{"compound": "BNO4", "space_group": "P21/c", "method": "HSE06", "calculated smallest direct gap [eV]": 3.50}
{"compound": "TlI-type SnS", "system": "-1% biaxial strain in the (010) plane", "method": "MACE-MPA-0 (machine-learned potential)", "mean atomic volume [Å³ per atom]": 25.3, "experiment": "unstrained SnS (Pnma): volume 24.31 Å³/atom (diffraction)"}
{"compound": "Y4BiSbSe2", "space_group": "P2/m", "method": "r2SCAN+rVV10", "ħω_p [eV]": 3.92, "square root of the mean-square Fermi velocity [×10⁵ m/s]": 6.37, "λ × ρ0 [×10⁻¹⁶ Ω m²]": 21.4, "minimum plasma frequency [eV]": 3.88, "ωp,max [eV]": 3.99, "resistivity × MFP along the best axis [×10⁻¹⁶ Ω m²]": 20.9}
{"compound": "C5H5ON3", "space_group": "P-1", "method": "r2SCAN+rVV10", "average QTAIM charge of C [e]": 0.76, "average QTAIM charge of H [e]": 0.27, "average QTAIM charge of O [e]": -1.25, "average QTAIM charge of N [e]": -1.30}